{"formula": "AlGaSeS", "case": "two-dimensional (2D) nanosheet, two monolayers stacked with a 180° twist, selenium above selenium", "xc": "PBEsol+D3(BJ)", "remark": "doubtful", "valence band maximum below the vacuum level [eV]": 5.01}
{"formula": "Rh2Ni3Nb3", "sg": "Pmmm, No. 47", "xc": "r²SCAN", "L*": 84, "a* coordinate in CIELAB color space": -1, "b*": 1, "chroma (C*ab)": 1}
{"formula": "PaSrNa2F8", "sg": "I-4m2, No. 119", "xc": "r²SCAN", "formation energy relative to the convex hull [meV per atom]": 19, "atomization energy per atom [eV/atom]": 5.25, "volumetric mass density [g/cm^3]": 4.90, "ΔHf (incl. SOC) [eV/atom]": -3.787}
{"formula": "AlCa3Si3", "sg": "C2/m, No. 12", "xc": "r²SCAN", "principal component of the electric field gradient at the aluminum site [×10²¹ V/m²]": 0.32, "asymmetry parameter η of the Al EFG tensor": 0.56, "Al quadrupolar coupling constant CQ (absolute value) [MHz]": 1.13, "highest nuclear quadrupole resonance frequency of aluminum [MHz]": 0.321}
{"formula": "KBO2", "sg": "I-42d", "xc": "r2SCAN+D3(BJ)-ATM", "static dielectric constant": 10.5}
{"formula": "tetragonal CoRh2Sb", "xc": "r²SCAN", "remark": "metallic, and in good metals electrons carry most of the heat", "B/G ratio": 2.39, "longitudinal elastic wave velocity (vl) [km/s]": 5.33, "shear wave velocity [km/s]": 2.76, "Debye-averaged speed of sound [km/s]": 3.09, "Debye temperature (ΘD) [K]": 377, "minimum phonon thermal conductivity [W/(m·K)]": 1.0}
{"formula": "Al4PdY", "sg": "Cmcm, No. 63", "xc": "r²SCAN", "imaginary part of the dielectric constant due to interband transitions at 3 eV": 17, "imaginary part of the dielectric constant due to interband transitions at 5 eV": 7.0}
{"formula": "β-trisilicon tetranitride", "case": "complex of a H interstitial defect and antisite Si on the N sublattice", "xc": "HSE06", "metastable charge-state transition level (-1/-2) referenced to the VBM [eV]": 3.99, "metastable charge-state transition level (-1/-2) under the CBM [eV]": 1.78}
{"formula": "Nb3TaSe2", "sg": "C2/m, No. 12", "xc": "r²SCAN", "enthalpy of formation [eV/atom]": -0.60}
{"formula": "Y2NS", "sg": "P6_3/mmc, No. 194", "xc": "r²SCAN", "ε′(633 nm)": 6.8, "absorptive part ε2 of the complex permittivity for 633 nm light": 8.5}
{"formula": "Rh2MgCaO5", "sg": "Cmcm, No. 63", "xc": "r²SCAN", "enthalpy of formation [eV/atom]": -1.89}
{"formula": "FeMnScC2", "sg": "I-4m2, No. 119", "xc": "HSE06", "theoretical band gap [eV]": 0.00}
{"formula": "TbBiO2Cl2", "sg": "P4mm", "xc": "r2SCAN+rVV10", "shear modulus [GPa]": 44, "modulus of elasticity [GPa]": 112}
{"formula": "CdLi2GeTe4", "sg": "I-42m, No. 121", "xc": "r2SCAN+rVV10", "atomic volume [Å³/atom]": 30.5}
{"formula": "GaFeN2", "sg": "Pna2_1, No. 33", "xc": "r²SCAN", "maximum on-site magnetic moment [μB]": 3.41, "μ_0M_s [T]": 0.00, "magnetic energy difference ΔE = E_other − EFM (lowest-energy other order) [meV per magnetic atom]": -514}
{"formula": "Cu4Y", "sg": "I4/mmm, No. 139", "xc": "r²SCAN", "average QTAIM charge of Y [e]": 1.70, "average QTAIM charge of Cu [e]": -0.42}
{"formula": "lanthanum sesquioxide (La2O3)", "sg": "R-3c, No. 167", "measured": "La2O3 (P-3m1): bulk modulus = 113 GPa (powder, high-pressure equation of state)", "xc": "r²SCAN", "bulk modulus B0 [GPa]": 106}
{"formula": "KMnCmWO6", "sg": "P2_1, No. 4", "xc": "r2SCAN+U", "Cm 5f orbital occupancy per atom": 7.1, "occupied Cm 5f band center relative to the VBM [eV]": -1.52, "n(W 5d) per atom summed over filled states": 3.0, "W 5d-band center vs. VBM (occupied states) [eV]": -5.35, "n(O 2p) per atom summed over filled states": 5.0, "O 2p-band center vs. VBM (occupied states) [eV]": -3.45}
{"formula": "Al2In3Ba3", "sg": "Cmcm, No. 63", "xc": "r²SCAN", "n(Ba 5p) per atom summed over filled states": 5.9, "Ba 5p-band center vs. EF (occupied states) [eV]": -13.89, "n(In 5s) per atom summed over filled states": 1.3, "In 5s-band center vs. EF (occupied states) [eV]": -5.23, "n(In 5p) per atom summed over filled states": 2.6, "In 5p-band center vs. EF (occupied states) [eV]": -1.65}
{"formula": "Cd3PbSSe3", "sg": "Pmm2, No. 25", "xc": "PET-OMat-S (machine-learned potential)", "enthalpy of formation [eV/atom]": -0.54}
{"formula": "Th2C2Se", "sg": "C2/c", "xc": "the RPA on the volume (on r2SCAN's orbitals)", "volume in the random-phase approximation [Å³/atom]": 19.79}
{"formula": "Ru2CaAsP", "sg": "I4mm, No. 107", "xc": "r²SCAN", "free-carrier plasma energy without interband screening [eV]": 3.96, "smallest eigenvalue of the unscreened plasma frequency tensor [eV]": 3.59, "lowest plasmon energy [eV]": 20.06, "solar energy absorption of an opaque layer [%]": 52, "T_lum (film thickness 10 nm) [%]": 28, "width of the hyperbolic region [eV]": 0.00}
{"formula": "ZnMo4Nb5", "sg": "P4/mmm, No. 123", "xc": "r²SCAN", "ρλ figure of merit along the worst transport axis [×10⁻¹⁶ Ω m²]": 25.6}
{"formula": "La4MnOSe6", "sg": "P63mc", "xc": "r²SCAN", "total magnetic moment per atom [μ_B/atom]": 0.00}